Computed values

* Na2Cu(OH)4 (Pna21): DFT-r2SCAN (remark: without LO-TO splitting) maximum zone-center phonon frequency (no LO-TO splitting) 3785 1/cm
* AgPdO2 (I4122): DFT-r2SCAN net magnetic moment μ 0.00 μ_B/atom
* non-crystalline Te-As-Se (22 at.% As and 12 at.% Se, balance Te): r2SCAN+rVV10 (remark: a learned potential made the glass) ρ 5.43 g/cm3
* RbAsF6 (R-3), electrons: r2SCAN with spin–orbit coupling thermoelectric power (TEP) at 900 K with doping of 1e+18 per cubic centimetre -622 uV/K, thermoelectric power (TEP) at 900 K with doping of 1e+19 per cubic centimetre -424 uV/K, thermoelectric power (TEP) at 900 K with doping of 1e+20 per cubic centimetre -232 uV/K, thermoelectric power (TEP) at 900 K with doping of 1e+21 per cubic centimetre -77 uV/K
* NbRuIrCu (Pmmm): vdW-DF-C09 electronic DOS in a window of about ±0.2 eV centered on the Fermi energy 0.890 states/eV per atom, average Fermi velocity 2.862 10⁵ m/s
* wurtzite ZnO (P63mc), N on O's site next to S on O's site: PBE0 (remark: N_O–S_O can rearrange into a lower defect) (+3/+2) triple donor level above the valence band 0.78 eV, (+2/+1) double donor level above the valence band 0.95 eV, (+1/0) donor level above the valence band 1.31 eV, (0/−1) acceptor level above the valence band 1.99 eV
* nickel gallium sulfide (I-4): DFT-PBEsol (remark: without LO-TO splitting) maximum zone-center phonon frequency (no LO-TO splitting) 348 1/cm [measured: NiGa2S4 (trigonal layered, P-3m1): highest zone-centre phonon = 450 cm⁻¹ (single crystal, Raman scattering)]
* HfTi2Fe3 (P4/mmm): DFT-r2SCAN formation energy -0.16 eV per atom